Calculated properties

TlAcSe2O8 (C2/m) was studied in r2SCAN meta-GGA, where its computed Eg^dir (with SOC) equals 4.48 eV.
CdHgPBr (Pmma) was studied in r2SCAN+rVV10, where its computed Eg^dir (with SOC) equals 2.01 eV.
8H polytype of CdI2 (P3m1) was studied in r2SCAN+rVV10, where its computed Eg^dir (with SOC) equals 2.66 eV. In the lab, CdI2 (P63mc) shows a smallest direct gap of 3.8 eV (at an unstated temperature, by optical reflectivity, on a single crystal).
TiHfBa2S6 (R-3m) was studied in r2SCAN meta-GGA, where its computed Eg^dir (with SOC) equals 0.21 eV.
Tl4KI5 (Immm) was studied in r2SCAN+rVV10, where its computed Eg^dir (with SOC) equals 2.19 eV.
AuSbP2F12 (P21/c) was studied in r2SCAN+rVV10, where its computed Eg^dir (with SOC) equals 4.06 eV.
Within r2SCAN meta-GGA, irarsite (IrAsS) (P2_13) is found to have a computed Eg^dir (with SOC) of 2.26 eV.
Within r2SCAN+rVV10, GaTeSe2 (P1) is found to have a computed Eg^dir (with SOC) of 0.89 eV.